{"compound": "Ti2Co", "space_group": "I4/mmm", "method": "LAK", "net magnetic moment μ [μ_B/atom]": 0.16}
{"compound": "PbCdSe2", "space_group": "R3m", "method": "MS-PBEl", "mh* (harmonic average over directions) [m0]": 0.792}
{"compound": "Ti5Pd4Pt", "space_group": "P4/mmm", "method": "r2SCAN", "ρλ figure of merit along the worst transport axis [×10⁻¹⁶ Ω m²]": 10.7}
{"compound": "GePtO4", "space_group": "I41md", "method": "MS-B86bl", "average volume per atom [Å3/atom]": 10.3}
{"compound": "τ-boride Ta2Ni21B6", "method": "r2SCAN", "interband imaginary permittivity ε″ at 0.5 eV": 79, "interband imaginary permittivity ε″ at 0.75 eV": 60, "interband imaginary permittivity ε″ at 1 eV": 35, "interband imaginary permittivity ε″ at 1.25 eV": 28, "interband imaginary permittivity ε″ at 1.5 eV": 30, "interband imaginary permittivity ε″ at 2 eV": 26}
{"compound": "Fe2Ni3Cu", "space_group": "P4/mmm", "system": "+1.5% (110) biaxial strain", "method": "SevenNet-0 (machine-learned potential)", "average volume per atom [Å3/atom]": 11.5}
{"compound": "Cd4MgPbSe4Te2", "space_group": "Pmm2", "system": "at a pressure of 3 GPa", "method": "PBEsol", "calculated smallest direct gap [eV]": 1.098}
{"compound": "SrCaBiI", "space_group": "R-3m", "method": "r2SCAN+rVV10", "mean Sr Bader volume [Å³]": 22.1, "mean Ca Bader volume [Å³]": 17.1, "mean Bi Bader volume [Å³]": 64.1, "mean I Bader volume [Å³]": 56.3}
{"compound": "Hf2Nb4SnC2P3", "space_group": "P-6m2", "method": "r2SCAN", "net magnetic moment μ [μ_B/atom]": 0.00}
{"compound": "tetragonal CrB", "space_group": "I41/amd", "system": "(101) surface, ending in Cr over B and Cr", "method": "r2SCAN", "direction-averaged surface stress (tensile positive) [N/m]": 0.5}
{"compound": "ordered W0.5Mo0.5Se2", "space_group": "Cmm2", "system": "H at an interstitial site", "method": "r2SCAN+rVV10 with HSE06 band edges", "remark": "further charges may be stable", "spectral width of the emission at T = 300 K (h⁺ capture, initial q = 0) [eV]": 0.22}
{"compound": "AgGaS2(101) (I-42d)/ZnSiAs2(101) (I-42d) heterostructure", "method": "r2SCAN+rVV10 with dielectric-dependent hybrid r2SCAN band edges", "remark": "this method missed its lab check", "valence band offset of AgGaS2 with respect to ZnSiAs2 [eV]": -1.62, "conduction band offset of AgGaS2 with respect to ZnSiAs2 [eV]": -0.74}
{"compound": "TiFe2Ni9", "space_group": "P4/mmm", "method": "r2SCAN", "ρλ figure of merit along the worst transport axis [×10⁻¹⁶ Ω m²]": 23.5, "degree of spin polarization of the current [%]": 37}
{"compound": "(11-21)-oriented YNiIn surface", "space_group": "P-62m", "system": "outermost layer NiIn, subsurface Y", "method": "r2SCAN", "work function [eV]": 4.03}
{"compound": "La2Pt4Zn3Sn", "space_group": "P-4m2", "method": "r2SCAN", "ρλ figure of merit along the worst transport axis [×10⁻¹⁶ Ω m²]": 42.5}
{"compound": "MgZn7S6O2", "space_group": "P3m1", "method": "DD-RSH-CAM", "calculated band-gap energy [eV]": 3.47}
{"compound": "RaPb3F8", "space_group": "I4/mmm", "method": "r2SCAN", "number of 6s electrons per lead atom in filled states": 1.9, "VBM-referenced center of mass of the occupied Pb 6s partial DOS [eV]": -4.36, "number of 6p electrons per lead atom in filled states": 0.7, "VBM-referenced center of mass of the occupied Pb 6p partial DOS [eV]": -3.05, "number of 2p electrons per fluorine atom in filled states": 5.7, "VBM-referenced center of mass of the occupied F 2p partial DOS [eV]": -2.28}
{"compound": "Y5Sn3", "space_group": "P63/mcm", "method": "r2SCAN", "average volume per atom [Å3/atom]": 28.6, "measured": "volume 28.03 Å³/atom (diffraction)"}
{"compound": "rock-salt BaTe", "space_group": "Fm-3m", "system": "electrons", "method": "HSE06 with spin–orbit coupling", "maximum power factor divided by relaxation time at 300 K [×10¹⁰ W/(m K² s)]": 10, "maximum power factor divided by relaxation time at 600 K [×10¹⁰ W/(m K² s)]": 28, "maximum power factor divided by relaxation time at 900 K [×10¹⁰ W/(m K² s)]": 51}
{"compound": "Nb3SI6Br", "space_group": "P3m1", "method": "r2SCAN+rVV10", "exfoliation energy (E_exf) [meV/Å²]": 18.0, "E_exf per atom [meV/atom]": 80, "vacuum level difference between the two sides of the monolayer [eV]": 0.87, "monolayer thickness between outermost atomic centers [Å]": 3.57, "lattice strain on going from bulk to free-standing monolayer [%]": -0.2}
{"compound": "PdSnS3", "space_group": "C2/m", "system": "electron transport", "method": "r2SCAN with spin–orbit coupling", "peak relaxation-time-normalized power factor at 600 K with S at least 100 μV K⁻¹ in absolute value [×10¹⁰ W/(m K² s)]": 21}
{"compound": "Sc8RuIr2", "space_group": "C2/m", "method": "r2SCAN", "Vzz(Ru) [×10²¹ V/m²]": 6.68, "(Vxx − Vyy)/Vzz at the Ru site": 0.84, "unsigned quadrupole coupling constant (QCC) of Ru [MHz]": 74.3, "Ru NQR frequency ν_NQR (highest line) [MHz]": 20.2}
{"compound": "Ba2PdZn4Si3", "space_group": "P-4m2", "method": "r2SCAN", "dNN(Pd–Zn) [Å]": 2.56, "dNN(Zn–Si) [Å]": 2.56, "dNN(Ba–Si) [Å]": 3.38}
{"compound": "GaAl5", "space_group": "P-3m1", "method": "r2SCAN", "Drude plasma frequency [eV]": 11.28, "root mean square (RMS) electron velocity on the Fermi surface [×10⁵ m/s]": 14.4, "product of electrical resistivity ρ and carrier mean free path λ [×10⁻¹⁶ Ω m²]": 5.89, "lowest free-carrier plasma energy [eV]": 11.25, "maximum Drude plasma frequency [eV]": 11.33, "resistivity × MFP along the best axis [×10⁻¹⁶ Ω m²]": 5.83}
{"compound": "CaAg6Ga2", "space_group": "P4/mmm", "method": "r2SCAN", "remark": "metallic, and in good metals electrons carry most of the heat", "Pugh's ratio B/G": 3.17, "compressional wave velocity [km s⁻¹]": 3.77, "transverse wave speed cT [km s⁻¹]": 1.78, "mean sound velocity vm [km s⁻¹]": 2.00, "Debye temperature TD [K]": 223, "minimum lattice thermal conductivity κ_min [W/(m·K)]": 0.57}
{"compound": "HgGa4Sb4Te", "space_group": "R3m", "method": "GW (G0W0@HSE06)", "calculated Eg (direct) [eV]": 0.64, "Z factor at the valence band edge": 0.76, "quasiparticle weight at the conduction band minimum": 0.77}
{"compound": "LaCu2GaGe", "space_group": "P4/nmm", "method": "r2SCAN+SOC", "density of states N(E) averaged over approximately EF ± 0.2 eV [states/eV per atom]": 0.399}
{"compound": "LaCu3Mn4O12", "space_group": "Im-3", "method": "HSE06", "calculated Eg (one spin channel) [eV]": 3.23}
{"compound": "Fe2In", "space_group": "P-3m1", "method": "PBEsol+SOC", "calculated band-gap energy [eV]": 0.00}
{"compound": "MnFe2TiO6", "space_group": "Pna21", "method": "r2SCAN+U with independent particles and r2SCAN+U's gap, where absorption reaches 1 per μm", "threshold energy hν for an absorption coefficient of 1 per micron [eV]": 2.02}
{"compound": "PbTiO3(100) (P4mm)/Pb2ZrTiO6(110) (I4mm) [perovskite (100)] junction", "method": "r2SCAN+rVV10", "work per unit area to separate the interface into two free surfaces [J/m2]": 2.43, "shortest interfacial contact distance [Å]": 2.00, "interface dipole Δ [eV]": 0.297}
{"compound": "(20-21)-oriented AlB2-type U2Ti surface", "method": "r2SCAN", "work function [eV]": 3.37}